According to SevenNet-l3i5 (machine-learned potential), Cs2MgPbSeS3 in Cm has a volume per atom of 33.6 Å³ per atom. According to r²SCAN, ZnS in P63mc (+1.2% uniaxial strain along [11-20]) has a volume per atom of 19.7 Å³ per atom. In the lab, unstrained ZnS (4-layer polytype, P63mc) shows a volume of 19.81 Å³/atom (diffraction). At the r²SCAN level, tetragonal Sc₆Sb₅Te in No. 123 shows a volume per atom of 25.4 Å³ per atom. At the GGA-PBEsol level, orthorhombic La₂TeSO₂ in No. 39 (periodic 2/2 multilayer) shows a volume per atom of 20.7 Å³ per atom. According to r²SCAN+D3(BJ), monoclinic InGa₂Se₃ in No. 12 has a volume per atom of 26.3 Å³ per atom. At the HSE level, Sr2Ag2SeTeF2 in P4mm shows a volume per atom of 21.6 Å³ per atom. At the r²SCAN+U level, Ba2FeNbO6 in Fm-3m shows a volume per atom of 13.4 Å³ per atom. At the PET-OMAD-S (machine-learned potential) level, tetragonal Mg₂AgAlTe₄ in No. 121 (under biaxial strain of -1.5% in the (100) plane) shows a volume per atom of 31.3 Å³ per atom.